r2SCAN+rVV10 shifted to the HSE06 gap gives ordered GaSb0.25As0.75 (space group P-43m, #215) a long-wavelength refractive index of 3.45, a high-frequency dielectric constant of 11.9, a refractive index at 589 nm of 4.03, an E_onset (direct absorption, α = 1/μm) of 0.89 eV, a calculated excess of the optical onset over the energy gap of 0.06 eV and an E_onset (direct absorption, α = 10/μm) of 2.28 eV. HSE12s predicts that 1T-PdSe2 (space group P-3m1) (-2.4% uniaxial strain along [0001]) has an average volume per atom of 20 A^3/atom. In the lab, unstrained PdSe2 (Pbca) shows a volume of 21.20 Å³/atom (diffraction).